Simulation summary

Calculations on Sn2CdPb5S8 (Cm, No. 8) (at the lattice parameters of Pb5CdSn2Se8) with DFT-LDA yield a computed band gap of 0.99 eV.
With r2SCAN with HSE06 band edges, we obtain for the point defect Mo_Ta in Pd3Ta2Se8 (Pbam, No. 55) (growth conditions most conducive to defect formation) (remark: further charges may be stable) a formation energy with Fermi level in mid gap of 0.45 eV.
Calculations on BiLa6Sb3As2 (C2/m, No. 12) with r2SCAN+rVV10 yield a volume of 33.2 Å³ per atom.
Calculations on FePd3 (I4/mmm) with GGA-PBEsol yield a bulk modulus of 199 GPa. Experiment gives FePd3 (atomically ordered cubic (Cu3Au type), Pm-3m) a bulk modulus of 183 GPa (high-pressure powder neutron diffraction).
Calculations on the point defect Be_In in bixbyite indium sesquioxide with HSE (remark: the host may rearrange around Be_In(+1)) yield a net spin moment (charge +1) of 2 μB.
Calculations on Zn4AuPt3La2 (P-4m2, No. 115) with r²SCAN yield a unscreened plasma energy of free electrons of 4.71 eV, a least unscreened plasma energy over polarisations of 3.66 eV, a lowest plasmon of 10.89 eV, a plasmonic quality −ε1/ε2 at 633 nm of 0.60, a sunlight absorbed by an opaque piece of 36 % and a daylight through a 10 nm film of 36 %.
With r²SCAN, we obtain for magnesium phosphide (Mg3P2) (R-3c, No. 167) a formation energy of -0.75 eV per atom. As measured, Mg3P2 (Ia-3) has a formation enthalpy of -464.42 kJ/mol (298 K).
Calculations on ν-europium orthoborate with r²SCAN yield a mean Bader charge (Eu) of 2.17 e, a mean Bader charge (B) of 2.41 e and a mean Bader charge (O) of -1.53 e.
Calculations on the (011) surface plane of copper monofluorophosphate (CuPO3F) (P-1, No. 2) (top layer F, then O) with r²SCAN yield a tensile surface stress averaged over directions of 0.1 N/m.
Calculations on ordered Sn0.125Si0.875 (Pmm2, No. 25) (under 1.5 GPa pressure) with r²SCAN yield a volume of 21.3 Å³ per atom.
Calculations on CaAc2NpO6 (P21/c) with r2SCAN+U yield a magnetisation of 0.21 T.
Calculations on Ir2Zn3Sn5 (P3) with r²SCAN yield a density of 8.92 g/cm³, an energy above competing phases of 30 meV/atom, a cohesive energy of 3.68 eV/atom and a states at Fermi level of 0.27 per eV per atom.
Calculations on Rb2GeBr4 (I4/mmm, No. 139) with GGA-PBEsol (remark: without LO-TO splitting) yield a highest zone-center phonon frequency of 130 cm⁻¹.
Calculations on cinnabar (HgS) (P3221) with r2SCAN with spin–orbit coupling yield a undoped Seebeck coefficient (a, 900 K) of -388 μV/K and a undoped Seebeck coefficient (c, 900 K) of -833 μV/K.
With r2SCAN+rVV10, we obtain for (NH4)2Mg3(SO4)3(OH)2·2H2O (Cmc21, No. 36) an energy above hull of 0.0 meV/atom, a cohesive energy of 4.19 eV/atom and a density of 2.37 g/cm³.
Calculations on a substitutionally disordered alloy of Mg0.875Ag0.125Te (P63mc, No. 186) with r2SCAN+rVV10 yield a formation energy of -0.85 eV per atom.
Calculations on In14AgMg (P4/mmm, No. 123) with r²SCAN yield a reflectance (450 nm) of 90 %, a reflectance (550 nm) of 90 %, a reflectance (633 nm) of 90 % and a reflectance (650 nm) of 90 %.
Calculations on an amorphous Si0.7P0.3O2.15/4H-SiC stack with r2SCAN with hybrid band edges (remark: a learned potential made the glass) yield a hole barrier of 2.841 eV.
Calculations on CeLa3O6 (R-3, No. 148) with r2SCAN+U yield an energy above hull of 17 meV/atom and a density of 5.93 g/cm³.
With r2SCAN+SOC, we obtain for Au substituting for Hf in Hf2S (P63/mmc) (1 in 16) a density of states within about 0.4 eV of the Fermi level of 0.387 states/eV per atom.
Calculations on the point defect C_O in Nb2SrO4 (Pbcm, No. 57) (crystallographic site 8e at (0.01, 0.14, 0.5), synthesis conditions most favoring the defect) with r2SCAN with HSE06 band edges yield a formation energy with Fermi level at valence band top (charge -2) of 4.33 eV.
With r²SCAN, we obtain for K3Ir(CN)6 (Pbcn) an energy above hull of 0.0 meV/atom, a cohesive energy of 5.57 eV/atom, a density of 2.56 g/cm³ and a formation energy with spin-orbit coupling of -0.309 eV/atom.
Calculations on Sb substituting for Te (site 1 of 3) in Mo2V2S5Te3 (P3m1) (1 in 9) with PBEsol+DMFT yield a largest lasting moment of a d shell in the paramagnet of 0.649 μB and a largest instantaneous moment of a d shell of 1.925 μB.
With r²SCAN, we obtain for ordered Mn2Ge0.5Si0.5C (P-6m2, No. 187) a mean Bader basin volume (Mn) of 9.1 Å³, a mean Bader basin volume (Ge) of 16.6 Å³, a mean Bader basin volume (Si) of 15.4 Å³ and a mean Bader basin volume (C) of 9.3 Å³.
With r²SCAN, we obtain for NiScSi (Pnma, No. 62) a resistivity at 300 K (a) of 54 μΩ cm, a resistivity at 300 K (b) of 20 μΩ cm and a resistivity at 300 K (c) of 70 μΩ cm.
With r2SCAN with spin–orbit coupling, we obtain for stannite Cu2MnSnS4 (I-42m) a magnetic anisotropy constant of 0.047 MJ/m³ and a magnetic anisotropy energy of 0.048 meV per magnetic atom.
With Monte Carlo on r2SCAN's valleys, we obtain for gallium(III) nitride (GaN) (bands: r2scan, direction: fastest, kelvin: 300, field: 300, length: 50) a maximum drift velocity of electrons of 3.35 10⁷ cm/s, a field at which electrons reach 90% of their maximum velocity of 130 kV/cm, a field at the electrons' peak velocity of 180 kV/cm, a fall of the electrons' velocity between the field of its maximum and twice that field of 36 %, a drift velocity of electrons at 300 kV/cm of 2.47 10⁷ cm/s and a mean energy of electrons at 300 kV/cm of 1.555 eV.
With r²SCAN, we obtain for AuAg4Sc5 (P4/mmm, No. 123) a resistivity times mean free path along worst axis of 12.9 ×10⁻¹⁶ Ω m².
Calculations on Bi2AuPd (P-3m1, No. 164) with r²SCAN yield a width of hyperbolic range of 0.00 eV and a mean interband ε2 from 800 to 2500 nm of 49.
With r2SCAN+rVV10, we obtain for GaYBa2Te5 (Cmc21, No. 36) an elastic constant (C11) of 72.1 GPa, an elastic constant (C12) of 18.4 GPa, an elastic constant (C13) of 26.7 GPa, an elastic constant (C22) of 43.2 GPa, an elastic constant (C23) of 24.2 GPa and an elastic constant (C33) of 45.6 GPa.
With r²SCAN, we obtain for ordered Mg0.25Hg0.75Te (Amm2, No. 38) a density of 6.728 g/cm³, a mean distance to the nearest neighbour of 2.824 Å, a lattice constant a of 4.643 Å, a lattice constant b of 9.255 Å, a lattice constant c of 13.06 Å and a mean distance from the Mg site to its 4 nearest neighbours of 2.806 Å.
Calculations on NaHSO4·H2O (Cc, No. 9) with r²SCAN (remark: signs depend on the cell's orientation) yield an electrons' part of the Pockels coefficient (r33) of 0.33 pm/V, an electrons' part of the Pockels coefficient (r53) of 0.01 pm/V, an electrons' part of the Pockels coefficient (r31) of 0.00 pm/V, an electrons' part of the Pockels coefficient (r62) of -0.30 pm/V, an electrons' part of the Pockels coefficient (r21) of -0.31 pm/V and an electrons' part of the Pockels coefficient (r23) of 0.13 pm/V.